With r²SCAN+D4, we obtain for W2SeS3 (space group P-6m2) a κL along a at 300 K (BTE, r2SCAN) of 150.36 W/(m·K), a phonon thermal conductivity along b at 300 K from r²SCAN Boltzmann transport calculations of 150.36 W/(m·K), a lattice thermal conductivity along the c axis at 300 K (BTE, r2SCAN) of 1.13 W/(m·K), a four-phonon scattering fraction for heat-carrying modes at 300 K from the Boltzmann transport equation with r2SCAN of 4.0 %, a phonon MFP at 50% of cumulative κL at 300 K from the Boltzmann transport equation with r2SCAN of 321.3 nm and a Tr(κL)/3 of the isotopically pure material at 300 K (BTE, r2SCAN functional) of 129.98 W/(m·K).
Calculations on tetragonal scheelite BVO (space group I41/a) with r2SCAN yield a κL along a at 300 K (BTE, r2SCAN) of 1.77 W/(m·K), a phonon thermal conductivity along b at 300 K from r²SCAN Boltzmann transport calculations of 1.77 W/(m·K), a lattice thermal conductivity along the c axis at 300 K (BTE, r2SCAN) of 1.35 W/(m·K), a phonon MFP at 50% of cumulative κL at 300 K from the Boltzmann transport equation with r2SCAN of 0.9 nm, a Tr(κL)/3 of the isotopically pure material at 300 K (BTE, r2SCAN functional) of 1.63 W/(m·K) and a four-phonon scattering fraction for heat-carrying modes at 300 K from the Boltzmann transport equation with r2SCAN of 21.8 %. Experiment gives BiVO4 (C2/c) a thermal conductivity of 1.74 W/(m K) (polycrystal, 96% dense, 295 K, laser flash diffusivity with DSC heat capacity).